NbSiC₂ (Pmc2₁)
functional: PBEsol+DMFT
linear specific heat coefficient γ: 3.888 mJ/(mol K²)

amorphous SiB₀.₀₉₉ (density 2.336 g/cm³)
functional: r2SCAN+rVV10
remark: a learned potential made the glass
vibrational contribution to the entropy at 300 K: 2.41 k_B per atom
phonon zero-point energy: 61.5 meV/atom

hexagonal Ti₆Sn₅, double counting: fixed, bands: r2scan, kelvin: 600
functional: r2SCAN+DMFT at 600 K with a fixed double counting, paramagnetic
PM-state E_gap (DMFT): 0.0 eV
correlation-induced mass enhancement calculated with DMFT: 1.26
γ per formula unit (DMFT): 32.0 mJ/(mol K²)
largest persistent on-site moment along one axis in the paramagnetic DMFT solution: 0.24 μB
highest DMFT-calculated instantaneous local moment along the quantization axis: 1.65 μB
experiment: Ti6Sn5 (P63/mmc): band gap = 0 eV (a metal, no gap), Sommerfeld coefficient = 40 mJ/(mol K²) (at a low temperature, from the heat capacity)

SrLa6In5 (Immm)
functional: r²SCAN
convex hull distance ΔE_hull: 72 meV/atom
E_coh per atom: 3.63 eV atom⁻¹
electronic DOS g(E_F): 0.85 per eV per atom
bare electronic specific heat coefficient γ: 24.0 mJ/(mol K²)
D_calc: 6.39 g/cm3

RuNi₂Cu₂ (Imm2)
functional: PBEsol+DMFT
linear specific heat coefficient γ: 20.960 mJ/(mol K²)

Mg₈RhAg₂ (Immm)
functional: r²SCAN
convex hull distance ΔE_hull: 36 meV/atom
E_coh per atom: 2.45 eV atom⁻¹
electronic DOS g(E_F): 0.30 per eV per atom
bare electronic specific heat coefficient γ: 7.7 mJ/(mol K²)
D_calc: 4.04 g/cm3

amorphous Hf₁₈.₃Ti₁₅O₆₆.₇
functional: r2SCAN+rVV10
remark: a learned potential made the glass
vibrational contribution to the entropy at 300 K: 2.27 k_B per atom
phonon zero-point energy: 71.0 meV/atom

Mg₂YAg (F4̄3m)
functional: r²SCAN
softest optical mode frequency at q = 0 (negative if unstable): 102.8 cm^-1
linear CTE α_avg (300 K): 18.11 10⁻⁶/K
Grüneisen parameter at 300 K: 1.676
molar heat capacity at constant pressure and 300 K: 98.56 J/(mol K)
298.15 K entropy: 149.52 J/(mol K)

TiNiSb (P4/nmm)
functional: PBEsol+DMFT
linear specific heat coefficient γ: 5.262 mJ/(mol K²)

CaEuPb₂ (P4/mmm)
functional: r²SCAN
convex hull distance ΔE_hull: 2 meV/atom
E_coh per atom: 3.16 eV atom⁻¹
electronic DOS g(E_F): 0.41 per eV per atom
bare electronic specific heat coefficient γ: 3.84 mJ/(mol K²)
D_calc: 8.29 g/cm3
DFT+SOC formation energy: -0.710 eV atom⁻¹

WRhNi4 (F-43m)
functional: PBEsol+DMFT
linear specific heat coefficient γ: 23.802 mJ/(mol K²)

CaF2 (Fm-3m), started as fluorite
functional: PBEsol
softest optical mode frequency at q = 0 (negative if unstable): 249.8 cm^-1
linear CTE α_avg (300 K): 19.06 10⁻⁶/K
Grüneisen parameter at 300 K: 1.810
molar heat capacity at constant pressure and 300 K: 67.80 J/(mol K)
298.15 K entropy: 69.66 J/(mol K)
experiment: linear thermal expansion coefficient = 18.9 10⁻⁶/K (300 K), Grüneisen parameter = 1.68 (CaF2 structure, thermodynamic), heat capacity = 68.7 J/(mol K), standard entropy = 68.87 J/(mol K)

amorphous In₂₃.₁Ga₁₁.₇Ge₄.₃O₆₀.₉
functional: r2SCAN+rVV10
remark: a learned potential made the glass
vibrational contribution to the entropy at 300 K: 2.53 k_B per atom
phonon zero-point energy: 65.7 meV/atom

CrMnIrNi (Pmmm)
functional: PBEsol+DMFT
remark: not the ground state
linear specific heat coefficient γ: 21.456 mJ/(mol K²)

Ni₄CuAl₃ (P4/mmm)
functional: r²SCAN
convex hull distance ΔE_hull: 25 meV/atom
E_coh per atom: 4.67 eV atom⁻¹
electronic DOS g(E_F): 0.46 per eV per atom
bare electronic specific heat coefficient γ: 8.64 mJ/(mol K²)
D_calc: 6.84 g/cm3

(110) Ti₂NbZn₃ surface (P4/mmm), 4.0-Å-thick slab
functional: PBEsol+DMFT
remark: doubtful: the k-mesh, or the interpolation on it, may be too coarse
linear specific heat coefficient γ: 57.288 mJ/(mol K²)